The first ionization energy is 801 kJ/mol for B and 539 kJ/mol for Pm.